DFT results

According to r2SCAN+rVV10, C6H14MgN8O14 (space group P-1) has a mean Bader basin volume (Mg) of 4.5 Å³, a mean Bader basin volume (C) of 8.2 Å³, a mean Bader basin volume (O) of 16.3 Å³, a mean Bader basin volume (N) of 10.1 Å³ and a mean Bader basin volume (H) of 2.6 Å³.

According to r2SCAN+rVV10, CaMgBiI (space group R-3m) has a mean Bader charge (Ca) of 1.48 e, a mean Bader charge (Mg) of 1.53 e, a mean Bader charge (Bi) of -2.23 e and a mean Bader charge (I) of -0.78 e.

According to MGGAC, HoCo3B2 (space group P6/mmm) has a net magnetic moment of 0.84 μB per atom. Measurements on it find a saturation moment per atom of 1.627 μB (magnetization at 4.2 K up to 7 T).

At the r2SCAN+rVV10 level, K3CeNp2S6 (space group C2/m) shows an energy above hull of 0.0 meV/atom, a cohesive energy of 4.96 eV/atom, a density of 4.68 g/cm³ and a formation energy with spin-orbit coupling of -1.981 eV/atom.

At the r2SCAN with spin–orbit coupling level, holes in MgHgSn2As4 (space group I-4) (remark: The undoped crystal's own electrons and holes change the coefficient by 10 μV/K or more up to 10¹⁸ per cm³ at 300 K, up to 10¹⁹ at 600 K and up to 10²⁰ at 900 K, and the second set's often at heavier doping and lower temperature too. Those values, of which some even have their sign reversed, hang on the gap, and on giving electrons and holes the same relaxation time. r2SCAN usually makes a gap too narrow. HSE06 gives these bands a gap of 0.41 eV) shows a highest power factor over relaxation time (300 K) of 8.7 ×10¹⁰ W/(m K² s), a highest power factor over relaxation time (600 K) of 30 ×10¹⁰ W/(m K² s) and a highest power factor over relaxation time (900 K) of 54 ×10¹⁰ W/(m K² s).

According to r2SCAN+U, CrHfTaO6 (space group P4_2nm) has a rms displacement along one axis at 298 K (Cr) of 0.055 Å, a rms displacement along one axis at 298 K (Hf) of 0.062 Å, a rms displacement along one axis at 298 K (Ta) of 0.057 Å and a rms displacement along one axis at 298 K (O) of 0.071 Å.

According to r2SCAN+rVV10, the Ti3NiZn2 (10-11) surface (space group P-3m1) has a work function of 3.82 eV.

At the PBEsol level, SnGe4Si7 (space group Cm) ((010)-plane biaxial strain: -1%) shows an energy relative to the unstrained cell of 2.581 meV/atom and a mean in-plane stress, positive in tension of -1.875 GPa.

According to r2SCAN+rVV10, a cadmium chloride/MoSi2N4 heterobilayer has a binding energy of 14.2 meV/Å², a spacing of 3.27 Å and an interface dipole of 0.00638 eV.

At the r2SCAN level, SrPd2As2 (space group I4/mmm) shows a width of hyperbolic range of 0.00 eV and a mean interband ε2 from 800 to 2500 nm of 14.

According to PBEsol, Cd3N2 (space group P6_3/mmc) (remark: without LO-TO splitting) has a highest zone-center phonon frequency of 452 cm⁻¹.

According to r2SCAN+rVV10, Ac2O2Se (space group I4/mmm) has a formation energy of -3.41 eV per atom.

At the r2SCAN level, Ta4Cr (space group R-3m) shows a density of states within about 0.2 eV of the Fermi level of 1.058 states/eV per atom.

At the r2SCAN level, ScMgRh5P2 (space group P4/mmm) shows a width of hyperbolic range of 0.00 eV and a mean interband ε2 from 800 to 2500 nm of 42.

According to HSE06, the oxygen vacancy in Ti2SnO6 (space group P-31m) (remark: further charges may be stable) has a transition level above valence band (+2/0) of 2.77 eV and a transition level below conduction band (+2/0) of 0.70 eV.

At the r2SCAN level, Ca3La3(BO3)5 (space group P6_3mc) (remark: signs depend on the cell's orientation) shows a second-harmonic coefficient (d33) of 1.64 pm/V and a second-harmonic coefficient (d31) of -0.38 pm/V.